formula  symmetry  system  experimental value  theory  theoretical band gap [eV]
RbW2MoO8  P-3m1  -  -  HSE06  2.74
CoSb2-type iridium dinitride  -  -  -  optB88-vdW  0.47
tin niobate (SnNb2O6)  R3m  -  SnNb2O6 (C2/c): band gap 2.4 eV  HSE06  3.15
gamma-tungstia  -  (010) in-plane biaxial strain of +1.5%, no out-of-plane cell relaxation  unstrained WO3 (monoclinic, P21/c): band gap 2.79 eV (powder, sheet-like crystals with predominant {002} facets)  HSE06  2.49
Ag2CdSiSe3Te  Cm  +1.5% isotropic strain within the (100) plane  -  MS2  0.53
alpha-BaZn2As2  Pnma  -  BaZn2As2 (tetragonal ThCr2Si2-type (beta), I4/mmm): band gap 0.23 eV (ceramic, four-probe dc conductivity)  revPBE+D3  0.32
BaSb2Al2O7  R32  -  -  HSE06  4.44
Y6N5F  C2/m  -  -  HSE06  0.00
Pd2Pt7  P-31m  -  -  HSE06  0.00
RbAg2RhF6  R-3  (11-20) in-plane biaxial strain of +1.6%, no out-of-plane cell relaxation  -  WC  1.59
Ca3GeO5  P-43m  -  -  AM05  2.66
Sr2Bi2S7  Imma  -  -  GAM  0.00